Computed values

NpCs2S2Cl2 in #139 | r²SCAN+rVV10 | mean electron effective mass: 2.80 m_e
BaPdSb in I41md | r²SCAN+rVV10 | wavelength (dip in reflectance): 430 nm | reflectance (dip in reflectance): 25 %
AlHg2CuTe4 in #31, aluminum-on-copper antisite defect, in the growth that favours it most | r²SCAN+rVV10 with HSE06 band edges (remark: further charges may be stable) | formation energy with Fermi level in mid gap: 0.95 eV
Rh3HfSc2Si3 in #38 | r2SCAN | unscreened plasma energy of free electrons: 3.93 eV | least unscreened plasma energy over polarisations: 1.78 eV | lowest plasmon: 18.25 eV | sunlight absorbed by an opaque piece: 46 % | daylight through a 10 nm film: 28 % | width of hyperbolic range: 0.46 eV
SiTe in #36, at 600 K | r²SCAN+rVV10 | lattice thermal conductivity within one 100 nm grain (a): 4.4 W/(m K) | lattice thermal conductivity within one 100 nm grain (b): 0.47 W/(m K) | lattice thermal conductivity within one 100 nm grain (c): 5.5 W/(m K)
C12H7NO3 in #2, at 2 GPa | rVV10 | volume: 9 Å³/atom; vs expt.: C12H7NO3 (P-1) at ambient pressure: volume = 10.20 Å³/atom (293 K, diffraction)
AuKBr4 in #14 | r²SCAN+rVV10 | energy above hull: 0.0 meV/atom | cohesive energy: 2.61 eV/atom | density: 4.92 g/cm³ | formation energy with spin-orbit coupling: -0.836 eV/atom; vs expt.: density = 4.84 g/cm³ (pycnometry), formation enthalpy = -0.8397 eV/atom (isoperibol solution calorimetry)
Ga3N2As in #156, +2% biaxial strain in the (10-10) plane | HSE06 | density of states within about 0.4 eV of the Fermi level: 0.069 states/eV per atom | mean in-plane stress, positive in tension: 5.003 GPa
CsGaUO2(PO4)2 in P-1 | r2SCAN | shear modulus: 14.6 GPa | Young's modulus: 37.9 GPa | Poisson ratio: 0.30 | density: 4.23 g/cm³ | hydrostatic bulk modulus: 28.5 GPa | universal anisotropy index: 2.9
Co2La8Ca in #12 | r2SCAN | electrons per atom (filled shells, La 5d): 2.4 | band centre from the Fermi level (filled shells, La 5d): -1.20 eV | electrons per atom (filled shells, La 4f): 0.1 | band centre from the Fermi level (filled shells, La 4f): -1.17 eV | electrons per atom (filled shells, Co 3d): 7.9 | band centre from the Fermi level (filled shells, Co 3d): -1.72 eV
In2PtNiBa in #129 | r2SCAN | interband ε2 (0.5 eV): 47 | interband ε2 (0.75 eV): 43 | interband ε2 (1 eV): 29 | interband ε2 (1.25 eV): 29 | interband ε2 (1.5 eV): 21 | interband ε2 (2 eV): 14
Rh14MnMg in #123 | r2SCAN | volume: 14 Å³/atom